DFT results

LiBaPt (Pnma) was studied in DFT (r2SCAN), where its density equals 7.51 g/cm³, its energy above competing phases equals 13 meV/atom, its cohesive energy equals 3.73 eV/atom and its states at Fermi level equals 0.32 per eV per atom.

Li3Ge (Fm-3m) was studied in DFT (PBE), where its lowest optical phonon at the zone centre (negative if imaginary) equals 216.1 cm⁻¹.

Within DFT (r2SCAN), HfMgN2 (#141) is found to have a density of 8.59 g/cm³, an energy above competing phases of -158 meV/atom and a cohesive energy of 6.09 eV/atom.

CuAlO2-based alloy (CuGaO2 fraction: 50%, dopant: Mg, doping level: 10^20.3/cm³, growth temp.: 630 °C, anion share: 0.6, Cu share: 1) was studied in VASP (PBEsol), where its acceptor level equals 0.497 eV and its log10 of the compensating charge per cm³ equals 13.02.

A (11-20)-oriented surface of δ-WN (8.6 Å film) was studied in DFT (PBE), where its mean distance to the nearest neighbour equals 2.137 Å, its distance between the film's outermost nuclei equals 7.038 Å and its shortest distance between two atoms equals 2.096 Å.

A two-dimensional (2D) nanosheet of PtSnS2Se2 (#10) (3 layers) was studied in DFT-LDA, where its cleavage energy equals 0.27 J/m².

Within our DFT code (PBEsol), HfO2: the (−111) surface of monoclinic HfO2 with 2 F and 1 H added, structure cbed49 is found to have an energy from the start of 0.13 eV.

AlP2 (#205) was studied in DFT (r2SCAN), where its volume equals 17.6 Å³ per atom.

HgPdS2 (P21/c) was studied in r2SCAN+rVV10, where its density equals 7.58 g/cm³, its energy above competing phases equals 8 meV/atom and its cohesive energy equals 3.18 eV/atom.

cubic Li2S (at 10 GPa) was studied in GW (G0W0 from PBE), where its computed band gap equals 4.80 eV.

La4PTe3 (#221) was studied in DFT-LDA, where its transverse speed of sound in a polycrystal equals 2.246 km/s and its elastic Debye temperature equals 238.8 K.

Within r2SCAN0, BeCl2 (I-43m) is found to have an energy of formation of -1.67 eV per atom. Experiment gives BeCl2 (phase not stated) a formation enthalpy of -511.7 kJ/mol (298 K).

Within an optimally tuned hybrid (PBE-based, with a spin-orbit correction), Tl3TaSe4 (I-43m) is found to have a computed excess of the least direct gap over the band gap, by the optimally tuned hybrid of 0.11 eV.

Within DFT (PBEsol), CdHgSSe (P3m1) is found to have a lowest optical phonon at the zone centre (negative if imaginary) of 28.00 cm⁻¹.

Within r2SCAN+rVV10, ferroelectric TaLiO3 (#161) is found to have a volume of 10.4 Å³ per atom. Experimentally, it has a volume of 10.56 Å³/atom (diffraction).

YCoNi4 (P6/mmm) was studied in DFT (r2SCAN), where its energy of formation equals -0.24 eV per atom.